| crystal | symmetry | system | theory | result | experiment |
|---|---|---|---|---|---|
| GdScCu₄ | No. 53 | 2/2 superlattice | PET-OMat-S (machine-learned potential) | incompressibility 86 GPa | - |
| La₂Cu₃ | No. 63 | - | DFT (r2SCAN) | C11 69.7 GPa; C12 40.0 GPa; C13 43.8 GPa; C22 75.0 GPa; C23 60.8 GPa; C33 84.9 GPa | - |
| Fe2(TeO3)3 | Pnma | - | r2SCAN+U | Fe spin moment magnitude (with SOC) 3.98 μB | - |
| LiPdTl₄ | No. 140 | - | DFT (r2SCAN) | magnetic moment per atom 0.00 μB per atom | - |
| CuZnAl₄ | No. 141 | - | DFT (r2SCAN) | bulk resistivity times mean free path along the axis where the product is largest 13.6 ×10⁻¹⁶ Ω m² | - |
| FeNp2N3 | Immm | - | hybrid DFT (HSE06) | calculated band gap E_g 0.00 eV | - |
| CrPt₃ | No. 194 | - | DFT (r2SCAN) | DOS within ~0.4 eV of E_F 1.092 states/eV per atom; spin polarization around the Fermi energy 47.18 %; largest local magnetic moment (spin contribution) 3.191 μB | CrPt3 (Pm-3m): ordered moment = 2.88 μB (for Cr, polarized neutron diffraction) |
| La₄PTe₃ | No. 139 | - | r2SCAN+rVV10 | volume per atom 32.3 Å³ per atom | - |
| Zr5Si2Sb2 | Cmce | 121Sb Mössbauer spectrum | DFT (r2SCAN) | Sb Mössbauer isomer shift with respect to InSb 1.52 mm/s; quadrupolar coupling constant at the Sb nucleus -3.19 mm/s; V_zz(Sb) 7.27 ×10²¹ V/m²; η of the EFG at Sb 0.54 | - |
| La₂Ni₂Ag | No. 127 | - | DFT (r2SCAN) | bare intraband plasma frequency ħω_p 3.33 eV; minimum Drude plasma frequency over polarization directions 3.28 eV; lowest plasmon frequency 10.97 eV; localized surface plasmon resonance quality factor −ε_1/ε_2 at 633 nm 0.32; total solar absorptance of an opaque surface 38 %; luminous transmittance of a 10 nm thick film 25 % | - |
| C₁₁H₁₅Cl₂N₂O₃Re | No. 4 | - | r2SCAN+rVV10 | Bader partial charge averaged over N sites -1.22 e; Bader partial charge averaged over H sites 0.09 e; Bader partial charge averaged over Re sites 2.22 e; Bader partial charge averaged over C sites 0.30 e; Bader partial charge averaged over O sites -1.08 e; Bader partial charge averaged over Cl sites -0.58 e | - |
| Ba(OH)Cl·2H₂O | No. 129 | - | r2SCAN+rVV10 | number of 3p electrons per chlorine atom in filled states 5.8; centroid of the occupied Cl 3p PDOS (E_VBM = 0) -1.32 eV | - |